First-principles data

At the PBEsol level, BeZn4S4Te in R3m (-1.2% uniaxial strain along [11-20]) (remark: without LO-TO splitting) shows a highest zone-center phonon of 587 cm-1.

At the r2SCAN+rVV10 shifted to the HSE06 gap level, CdGa₂Se₃Te in No. 1 shows a calculated onset above band gap of 0.13 eV, an onset of direct absorption at 10 per μm of 3.09 eV, a direct absorption at 589 nm of 0.00 per μm and an efficiency of an ideal solar cell 0.5 μm thick by direct absorption of 16.0 %.

According to HSE06 + spin-orbit coupling, holes in CaMgO₆Si₂ in No. 15 (remark: The holes are so heavy that they may hop rather than move in bands, which the calculation assumes) has a highest power factor over relaxation time (300 K) of 12 ×10¹⁰ W/(m K² s), a highest power factor over relaxation time (600 K) of 14 ×10¹⁰ W/(m K² s) and a highest power factor over relaxation time (900 K) of 15 ×10¹⁰ W/(m K² s).

At the r2SCAN+U level, FePO₄·H₂O in No. 15 shows a highest phonon frequency of 2978 cm-1, a highest longitudinal phonon frequency at gamma of 2974 cm-1, a mean phonon frequency of 741 cm-1, a Debye temperature of the mean phonon frequency of 1421 K, a widest phonon gap of 1256 cm-1 and a zero point energy of 137.8 meV/atom.

According to r2SCAN, Ho₂O₁₁Te₄ in No. 15 (600 K) has a cubic forces at classical thermal displacements percent of harmonic of 22, a four phonon percent of heat carrying phonons scattering of 15 and a tunnelling percent of conductivity of 37.

At the r2SCAN level, face-centered tetragonal In shows a plasma frequency of 10.59 eV, a rms Fermi velocity of 16.7 ×10⁵ m/s, a resistivity times mean free path of 7.53 ×10⁻¹⁶ Ω m², a lowest plasma frequency of 10.42 eV, a highest plasma frequency of 10.92 eV and a resistivity times mean free path along best axis of 6.99 ×10⁻¹⁶ Ω m². Experiment gives it a plasma energy of 10.9 eV (unrestricted Drude plus two-Lorentz fit).

According to r2SCAN+U, Br₆KMgU in No. 163 has a mean Bader basin volume (K) of 23.2 Å³, a mean Bader basin volume (Mg) of 6.1 Å³, a mean Bader basin volume (U) of 23.1 Å³ and a mean Bader basin volume (Br) of 43.5 Å³.

At the r2SCAN+rVV10 level, BaCdFSb in No. 129 (300 K) shows a median free path (heat carriers) of 32 nm, a median speed (heat carriers) of 1.8 km/s and a median lifetime (heat carriers) of 16 ps.

According to LDA, SnS in P21/m (on the lattice of SnSe) has an electron effective mass of 0.21 m_e. Measurements on unstrained SnS (orthorhombic, Pnma) find an electron mass of 0.45 m_e (density-of-states).

At the r2SCAN+rVV10 level, rhombohedral alumina(011̄2) grown on triclinic calcium pyrovanadate (100) shows a work of separation of 1.43 J/m², a shortest distance across of 1.87 Å and an interface dipole of 0.99 eV.

According to HSE06, a substitutional S impurity at the Te site in SbSc₅Te₄ in No. 87 (1 out of 12) has a density of states within about 0.4 eV of the Fermi level of 0.444 states/eV per atom.

At the r2SCAN with HSE06 band edges level, antisite Y on the Cu sublattice in CuOSeY in No. 129 (at the chemical potential limit most favorable to the defect) shows a formation energy with Fermi level at valence band top (charge +2) of 1.82 eV, a formation energy with Fermi level at valence band top (charge +1) of 3.16 eV, a formation energy with Fermi level at valence band top (charge 0) of 4.75 eV, a formation energy with Fermi level at valence band top (charge -1) of 6.76 eV, a formation energy with Fermi level at valence band top (charge -2) of 8.88 eV and a formation energy with Fermi level at valence band top (charge -3) of 11.28 eV.